{"compound": "rock salt sodium bromide", "space_group": "Fm-3m, no. 225", "method": "DFT-r2SCAN", "lattice parameter a [Å]": 5.931, "measured": "a = 5.96 Å (cubic, single crystal)"}
{"compound": "pyrochlore yttrium dititanate", "method": "DFT-PBE", "lattice parameter a [Å]": 10.158, "measured": "a = 10.093 Å (pyrochlore, 273 K, regression of lattice parameter data, value at 0 C)"}
{"compound": "Ni2TiNa2S4", "space_group": "P-1, no. 2", "system": "Co dopant on a Ni site, 1 in 6", "method": "DFT-PBEsol", "lattice parameter a [Å]": 3.489, "cell length b [Å]": 6.730, "length of lattice vector c [Å]": 6.887, "average distance from the dopant site to its 6 nearest neighbors [Å]": 2.304, "atomic volume change ΔΩ/Ω0 [%]": 0.173}
{"compound": "BaNaSF", "space_group": "P4/nmm, no. 129", "method": "DFT-r2SCAN", "lattice parameter a [Å]": 4.317, "length of lattice vector c [Å]": 9.683, "density ρ [g cm⁻³]": 3.889, "mean distance to the closest neighbouring atom [Å]": 2.701, "minimum first-shell distance around Ba [Å]": 2.639, "maximum distance from Ba to its first-shell neighbors [Å]": 2.639}
{"compound": "fergusonite lutetium niobate", "space_group": "C2/c, no. 15", "system": "P dopant on an O site (4-fold site), 3.12% P", "method": "DFT-HSE06", "lattice parameter a [Å]": 7.021, "cell length b [Å]": 11.01, "length of lattice vector c [Å]": 5.058, "average distance from the impurity site to its closest neighbour [Å]": 2.331, "atomic volume change ΔΩ/Ω0 [%]": 3.193}
{"compound": "ferrous sulfate", "space_group": "Pnma, no. 62", "method": "PBE+D3", "remark": "D3 may have made this false", "lattice parameter a [Å]": 8.749, "cell length b [Å]": 6.784, "length of lattice vector c [Å]": 4.825, "measured": "a = 8.704, b = 6.801, c = 4.787 Å (293 K, diffraction, on the paper's own axes)"}
{"compound": "Cd2CaSb2", "space_group": "P-3m1, no. 164", "system": "at 8 GPa", "method": "DFT-r2SCAN", "lattice parameter a [Å]": 4.500, "length of lattice vector c [Å]": 7.211, "density ρ [g cm⁻³]": 6.676, "mean distance to the closest neighbouring atom [Å]": 2.851, "minimum first-shell distance around Cd [Å]": 2.794, "maximum distance from Cd to its first-shell neighbors [Å]": 3.194, "measured": "Cd2CaSb2 (P-3m1) at ambient pressure: a = 4.649, c = 7.597 Å (diffraction)"}
{"compound": "C10H14O4Pt", "space_group": "P-1, no. 2", "system": "-2.4% biaxial strain in the (001) plane", "method": "HSE06+D3", "lattice parameter a [Å]": 5.650, "cell length b [Å]": 6.722, "length of lattice vector c [Å]": 7.939, "density ρ [g cm⁻³]": 2.495, "mean distance to the closest neighbouring atom [Å]": 1.170, "minimum first-shell distance around Pt [Å]": 1.975, "measured": "C10H14O4Pt (P-1): a = 5.724, b = 7.075, c = 7.942 Å (single crystal, 200 K, single-crystal X-ray diffraction, on the paper's own axes)"}
{"compound": "tantalum diarsenide", "space_group": "C2/m, no. 12", "method": "DFT-r2SCAN", "lattice parameter a [Å]": 9.370, "cell length b [Å]": 3.420, "length of lattice vector c [Å]": 7.803, "density ρ [g cm⁻³]": 10.13, "mean distance to the closest neighbouring atom [Å]": 2.602, "β angle of the conventional unit cell [deg]": 119.8, "measured": "a = 9.338, b = 3.385, c = 7.757 Å (monoclinic NbAs2-type, single crystal, 300 K, single-crystal X-ray diffraction, on the paper's own axes), density 10.34 g/cm³ (NbAs2 type, X-ray density, X-ray diffraction)"}
{"compound": "Sn4TiSe10", "space_group": "P-3m1, no. 164", "system": "Sb dopant on a Se site (site 3 of 5), 10% Sb", "method": "r2SCAN+D3(BJ)", "lattice parameter a [Å]": 3.769, "length of lattice vector c [Å]": 31.63, "average distance from the dopant site to its 3 nearest neighbors [Å]": 2.847, "atomic volume change ΔΩ/Ω0 [%]": 1.792}
{"compound": "Au2Cs4AsP", "space_group": "Amm2, no. 38", "system": "-2.4% uniaxial strain along [100]", "method": "DFT-HSE06", "lattice parameter a [Å]": 6.667, "cell length b [Å]": 11.07, "length of lattice vector c [Å]": 7.869, "density ρ [g cm⁻³]": 5.896, "mean distance to the closest neighbouring atom [Å]": 3.060, "minimum first-shell distance around As [Å]": 2.512}
{"compound": "In2CaSr2As4", "space_group": "P-1, no. 2", "method": "DFT-r2SCAN", "lattice parameter a [Å]": 4.241, "cell length b [Å]": 7.550, "length of lattice vector c [Å]": 8.363}
{"compound": "Tl4PbTe3", "space_group": "I4/mcm", "method": "OFR2", "lattice parameter a [Å]": 8.816, "length of lattice vector c [Å]": 13.109, "measured": "a = 8.841 Å (tetragonal)"}
{"compound": "vacancy-ordered double perovskite Rb2TeBr6", "space_group": "Fm-3m", "method": "rev-vdW-DF2", "lattice parameter a [Å]": 10.740, "measured": "a = 10.774 Å (synchrotron powder X-ray diffraction)"}
{"compound": "MgRb2I3Cl", "space_group": "Immm, no. 71", "method": "DFT-r2SCAN", "lattice parameter a [Å]": 4.995, "cell length b [Å]": 5.827, "length of lattice vector c [Å]": 18.72, "density ρ [g cm⁻³]": 3.727, "mean distance to the closest neighbouring atom [Å]": 3.029}
{"compound": "Ta2Ti2S5Se3", "space_group": "P3m1, no. 156", "system": "at 3 GPa", "method": "r2SCAN+D3(BJ)", "lattice parameter a [Å]": 3.389, "density ρ [g cm⁻³]": 6.226, "mean distance to the closest neighbouring atom [Å]": 2.455, "⟨dNN⟩ (Ti site, 6-fold coordination) [Å]": 2.456}
{"compound": "tantalum nickel sulfide", "space_group": "Cmcm, no. 63", "method": "vdW-DF2", "lattice parameter a [Å]": 3.539, "cell length b [Å]": 12.611, "length of lattice vector c [Å]": 15.617, "measured": "a = 3.415, b = 12.146, c = 15.097 Å (orthorhombic, earlier experimental structure determination, on the paper's own axes)"}
{"compound": "CdYb2S4", "space_group": "Fd-3m, no. 227", "method": "DFT-PBE", "lattice parameter a [Å]": 11.201, "measured": "a = 11.04 Å (spinel)"}
{"compound": "VRbOBr4", "space_group": "C2, no. 5", "method": "r2SCAN+D3(BJ)", "remark": "doubtful: two programs disagree under rev-vdW-DF2", "lattice parameter a [Å]": 12.38, "cell length b [Å]": 4.421, "length of lattice vector c [Å]": 7.509}
{"compound": "spinel-type potassium tetracyanozincate", "method": "vdW-DF-cx", "lattice parameter a [Å]": 12.552, "measured": "a = 12.57 Å (H1_1 (spinel type), diffraction)"}
{"compound": "B2 RuSc", "method": "DFT-r2SCAN", "lattice parameter a [Å]": 3.200, "density ρ [g cm⁻³]": 7.400, "mean distance to the closest neighbouring atom [Å]": 2.771, "measured": "a = 3.203 Å (experimental lattice constant quoted from earlier work), density 7.4 g/cm³ (B2)"}
{"compound": "Ti4O5", "space_group": "I4/m, no. 87", "system": "Cd dopant on a Ti site, 6.25% Cd", "method": "DFT-r2SCAN", "lattice parameter a [Å]": 6.690, "length of lattice vector c [Å]": 4.133, "average distance from the dopant site to its 6 nearest neighbors [Å]": 2.213, "atomic volume change ΔΩ/Ω0 [%]": 2.586}
{"compound": "chromium(II) sulfide", "space_group": "P6_3/mmc, no. 194", "method": "DFT-PBEsol", "lattice parameter a [Å]": 3.295, "length of lattice vector c [Å]": 5.659, "density ρ [g cm⁻³]": 5.246, "mean distance to the closest neighbouring atom [Å]": 2.371, "minimum first-shell distance around Cr [Å]": 2.371, "maximum distance from Cr to its first-shell neighbors [Å]": 2.371, "measured": "a = 3.469, c = 5.786 Å (polycrystal, 295 K, X-ray powder diffraction), density 4.85 g/cm³ (hexagonal)"}
{"compound": "C6H14N4O6", "space_group": "P2_1/c, no. 14", "method": "HSE06+D3", "lattice parameter a [Å]": 5.036, "cell length b [Å]": 10.40, "length of lattice vector c [Å]": 10.17, "density ρ [g cm⁻³]": 1.532, "mean distance to the closest neighbouring atom [Å]": 1.102, "β angle of the conventional unit cell [deg]": 104.3, "measured": "a = 5.108, b = 10.539, c = 10.223 Å (200 K, X-ray diffraction, on the paper's own axes)"}
{"compound": "Ba3Sn2O7", "space_group": "I4/mmm", "system": "Pb substituting for Sn, 1 in 4", "method": "DFT-r2SCAN", "lattice parameter a [Å]": 4.190, "length of lattice vector c [Å]": 21.62, "average distance from the dopant site to its 6 nearest neighbors [Å]": 2.148, "atomic volume change ΔΩ/Ω0 [%]": 2.300}
{"compound": "AgTi2", "space_group": "I4/mmm, no. 139", "method": "BLYP", "lattice parameter a [Å]": 2.967, "length of lattice vector c [Å]": 12.330, "measured": "a = 2.95 Å (MoSi2 type (C11b))"}
{"compound": "rock salt ytterbium monosulfide", "space_group": "Fm-3m, no. 225", "method": "r2SCAN+rVV10", "lattice parameter a [Å]": 5.524, "measured": "a = 5.691 Å"}
{"compound": "rutile titanium dioxide", "space_group": "P4_2/mnm, no. 136", "method": "HSE06+D3", "lattice parameter a [Å]": 4.546, "length of lattice vector c [Å]": 2.932, "measured": "a = 4.584, c = 2.953 Å (rutile)"}
{"compound": "HfCaK2Se4", "space_group": "P2/m, no. 10", "method": "DFT-r2SCAN", "lattice parameter a [Å]": 7.210, "cell length b [Å]": 4.075, "length of lattice vector c [Å]": 7.904}
{"compound": "Hf2MoPd", "space_group": "P4/mmm", "method": "DFT-r2SCAN", "lattice parameter a [Å]": 3.323, "length of lattice vector c [Å]": 6.541}
{"compound": "InScS2", "space_group": "R-3m, no. 166", "method": "DFT-PBEsol", "lattice parameter a [Å]": 3.693, "length of lattice vector c [Å]": 21.96, "density ρ [g cm⁻³]": 4.301, "mean distance to the closest neighbouring atom [Å]": 2.699}
{"compound": "K2CuBr3", "space_group": "Pnma", "system": "I substituting for Br (site 1 of 3), 1 in 24", "method": "DFT-r2SCAN", "lattice parameter a [Å]": 12.68, "cell length b [Å]": 4.316, "length of lattice vector c [Å]": 13.28, "average distance from the impurity site to its closest neighbour [Å]": 2.574, "atomic volume change ΔΩ/Ω0 [%]": 1.078}